| formula | space group | case | theory | remark | result | observed |
|---|---|---|---|---|---|---|
| YLa₂O₃ | P-3m1, no. 164 | - | r²SCAN | - | plasma frequency ωp 4.7 eV; square root of the mean-square Fermi velocity 0.53 ×10⁶ m/s; N(EF) for both spins 0.48 per eV per atom; dimensionless electron–phonon coupling (EPC) strength λ 0.92; λtr 1.00; phonon energy ħω where cumulative λtr(ω) reaches λtr/2 15 meV | - |
| 2H-ZnS | - | absolute temperature 300 K | r²SCAN | - | median mean free path (MFP) of heat-conducting phonons 390 nm; median speed of heat-carrying phonons 2.8 km s⁻¹; τ_median of heat-conducting phonons 120 ps | - |
| Be₂RaAs₂ | I4/mmm, no. 139 | - | r²SCAN | - | average partial charge on radium by Bader partitioning 1.39 e; average partial charge on beryllium by Bader partitioning 1.57 e; average partial charge on arsenic by Bader partitioning -2.27 e | - |
| ZrLuGe | P4/nmm, no. 129 | - | PET-OMAD-S (machine-learned potential) | - | second-order elastic constant C44 18.87 GPa; polycrystalline Poisson's ratio ν (Hill average) 0.333; longitudinal sound speed in the polycrystalline material 3.785 km s⁻¹; speed of sound (shear waves, polycrystal) 1.894 km s⁻¹; θD from elastic constants 227.9 K | - |
| Al₂₄Pd₉Sc₄ | P-1, no. 2 | - | r²SCAN | - | product of resistivity and electron mean free path along the least favourable axis 51.8 ×10⁻¹⁶ Ω m² | - |
| BaSr3Ge2 | Pmc21 | - | HSE06+SOC | - | thermopower S (undoped, T = 300 K) -201 uV/K; thermopower S (undoped, T = 600 K) -185 uV/K; thermopower S (undoped, T = 900 K) -197 uV/K | - |
| Sn₃ZnRh₂Ca₂ | Cm, no. 8 | - | r²SCAN | - | ⟨V_Bader⟩(Ca) 14.1 Å3; ⟨V_Bader⟩(Rh) 23.4 Å3; ⟨V_Bader⟩(Zn) 18.6 Å3; ⟨V_Bader⟩(Sn) 25.9 Å3 | - |
| NaTl-type AlLi | - | - | PBE | - | cell volume per atom 16 Å3/atom | - |
| LaPtAlSi2 | I4mm | - | PBEsol | - | resistivity ρ at 300 K 31 μΩ cm | - |
| Si₂ON₂ | Cmc2₁, no. 36 | n-type conduction | r2SCAN+SOC | - | S at carrier concentration 1e+18 cm⁻³ and T = 300 K -394 uV/K; S at carrier concentration 1e+19 cm⁻³ and T = 300 K -205 uV/K; S at carrier concentration 1e+20 cm⁻³ and T = 300 K -64 uV/K | - |
| Tl₂Sr | P6₃/mmc, no. 194 | - | r2SCAN, with independent particles | - | extinction coefficient k of the film at 365 nm 2.67; index of refraction of the film at 365 nm 1.45 | - |
| In₇Ni₅Ca | Imm2, no. 44 | - | r²SCAN | - | average partial charge on calcium by Bader partitioning 1.34 e; average partial charge on nickel by Bader partitioning -0.38 e; average partial charge on indium by Bader partitioning 0.08 e | - |
| BaCaBO₃F | Cm, no. 8 | - | r²SCAN | - | elastic tensor component C11 123 GPa; elastic tensor component C12 55.0 GPa; elastic tensor component C13 49.3 GPa; elastic tensor component C22 154 GPa; elastic tensor component C23 45.5 GPa; elastic tensor component C33 128 GPa | - |
| RuTiBa₂O₆ | I4/mmm, no. 139 | neutral point defect Oᵢ, 30 atoms per supercell | SCAN+rVV10 | - | D(E) averaged from about 0.4 eV below to about 0.4 eV above EF 0.170 states/eV per atom; spin polarisation in the vicinity of the Fermi level -97.47 %; net spin magnetic moment per cell 6 μB; highest spin magnetic moment among all atomic sites 1.507 μB | - |
| LaIrAu | P-6m2 | - | BLYP | - | formation energy from the elements -0.7 eV atom⁻¹ | - |
| cubic ScAl₃(111)/antifluorite Rh₂P(111) junction | - | - | r2SCAN+rVV10 | - | work per unit area to separate the interface into two free surfaces 2.97 J/m^2; shortest distance across the interface 2.34 angstrom; work function of the film minus that of the substrate -0.33 eV | - |
| Cu3Ti4O12 | Im-3 | - | r²SCAN | - | reflection dip wavelength λ_dip 460 nm; dip reflectance 22 % | - |
| perovskite TaKO₃ | - | - | r²SCAN | - | formation energy from the elements -2.9 eV atom⁻¹ | formation enthalpy -1408 kJ/mol, or -2.919 eV/atom (perovskite, powder, calorimetry) |
| Tl₅CmS₄ | C2/m, no. 12 | - | r2SCAN+rVV10 shifted to the HSE06 gap | - | theoretical onset energy in excess of the band gap Eg 0.97 eV; direct absorption onset at α = 10 μm⁻¹ 2.13 eV; direct optical absorption coefficient α at λ = 589 nm 8.4 per μm; ideal solar cell efficiency for a 0.5 μm thick absorber with direct absorption only 10.0 % | - |
| zero-dimensional perovskite Cs4PbBr6 | R-3c | - | r2SCAN+rVV10 | - | isochoric specific heat capacity (298 K) 0.223 J g⁻¹ K⁻¹ | - |
| PdTiSi | Pnma, no. 62 | hole transport | r2SCAN+SOC | The undoped crystal's own electrons and holes change the coefficient by 10 μV/K or more up to 10²¹ per cm³ at 300 K, up to 10²¹ at 600 K and up to 10²¹ at 900 K, and the second set's often at heavier doping and lower temperature too. Those values hang on the overlap, and on giving electrons and holes the same relaxation time. HSE06 gives these bands no gap | peak relaxation-time-normalized power factor at 300 K 13 ×10¹⁰ W/(m K² s); peak relaxation-time-normalized power factor at 600 K 17 ×10¹⁰ W/(m K² s); peak relaxation-time-normalized power factor at 900 K 10 ×10¹⁰ W/(m K² s) | - |
| IrCeSi₃ | I4mm, no. 107 | - | r²SCAN | - | cell volume per atom 18 Å3/atom | - |
| InAu₂LaO₄ | P2₁2₁2₁, no. 19 | - | r²SCAN | - | cell volume per atom 16 Å3/atom | - |
| LuB₃C₃ | P6₃/mcm, no. 193 | - | r²SCAN | - | cell volume per atom 11 Å3/atom | - |
| Pb₀.₅Ir₀.₅O₂ | P4₂/mnm, no. 136 | statistically disordered mixed crystal | r²SCAN | - | mixing energy 58.9 meV per atom; regular-solution interaction parameter 0.707 eV per shared site; total spin moment per atom 0.10 μB per atom; theoretical density 10.37 g/cm³; V/V_Vegard − 1 0.8 % | - |
| BaAgScS3 | P21/m | - | r²SCAN | - | one-dimensional rms displacement of Ag atoms at 298 K 0.140 angstrom; one-dimensional rms displacement of Ba atoms at 298 K 0.107 angstrom; one-dimensional rms displacement of Sc atoms at 298 K 0.093 angstrom; one-dimensional rms displacement of S atoms at 298 K 0.099 angstrom | - |
| TiBe | Pm-3m | - | r²SCAN | - | B0 130 GPa | - |
| Ag2NiAu | P4/mmm | at 4.5 GPa | HSE06 | - | cell volume per atom 15 Å3/atom | - |
| Cu₂LaNaF₈ | I422, no. 97 | - | HSE06 | - | largest magnitude of the magnetisation integrated over one Cu-centred atomic sphere 0.81 μB | - |
| crystalline WZrC₂/a-HfO₂ interface, interfacial oxygen 2 nm⁻² | - | - | r2SCAN with HSE06 band edges | a learned potential made the glass; doubtful | EF − Ev at the interface 3.104 eV | - |
| Sc2Zn5Ga | Cmcm | - | r²SCAN | - | theoretical Eg 0.0 eV | - |
| Ca₅SrBa₅ | P-6m2, no. 187 | - | r²SCAN | - | logarithmic derivative of the magnetic moment with respect to volume -0.04; B 10.9 GPa | - |